{"compound": "magnesium zinc oxide MgZnO₂", "space_group": "P4/mmm", "system": "+3% shear strain between [001] and [100]", "method": "HSE06@PBE", "computed direct gap E_g,dir [eV]": 4.465, "lab value": "MgZnO2 (alloy, P63mc): band gap = 4.5 eV (film)"}
{"compound": "Li₂SiO₃", "space_group": "Cc", "method": "r²SCAN", "theoretical density [g/cm³]": 2.55, "E_compound − E_competing phases [meV atom⁻¹]": 37, "cohesive energy per atom [eV/atom]": 5.42, "lab value": "Li2SiO3 (Cmc21): density = 2.48 g/cm³"}